First-principles data

| Formula | Space group | Case | Method | Remark | top zone-centre optical mode [1/cm] | lab value |
|---|---|---|---|---|---|---|
| CsV3O8 | P2_1/m, no. 11 | - | r²SCAN | without LO-TO splitting | 1046 | - |
| AgInSn | R-3m, no. 166 | - | PET-OMAD-S (machine-learned potential) | without LO-TO splitting | 142 | - |
| Ag3PdF6 | P21/c | - | r²SCAN | without LO-TO splitting | 504 | - |
| Gd2Sn2O7 | Fd-3m, no. 227 | - | PBEsol | without LO-TO splitting | 707 | highest zone-centre phonon = 741 cm⁻¹ (Raman) |
| CaYPt2 | P4/mmm | +0.75% uniaxial strain along [001] | PBEsol | without LO-TO splitting | 233 | - |
| NaErSe2 | R-3m, no. 166 | - | r²SCAN | without LO-TO splitting | 190 | - |
| TaNbCu3Ru3 | P4mm | - | PBEsol | without LO-TO splitting | 244 | - |
| Au4Ga3Bi3 | P3m1, no. 156 | - | PBEsol | without LO-TO splitting | 165 | - |
| NiAgRu3 | Cm, no. 8 | - | MACE-MPA-0 (machine-learned potential) | without LO-TO splitting | 194 | - |
| TiAgInSn | Pmmm, no. 47 | - | PET-OMAD-S (machine-learned potential) | without LO-TO splitting | 217 | - |
| K4GaI5 | I4, no. 79 | - | MACE-MPA-0 (machine-learned potential) | without LO-TO splitting | 106 | - |
| Mg5S3Se2 | Cm | +1.2% biaxial strain in the (001) plane | r²SCAN | without LO-TO splitting | 359 | - |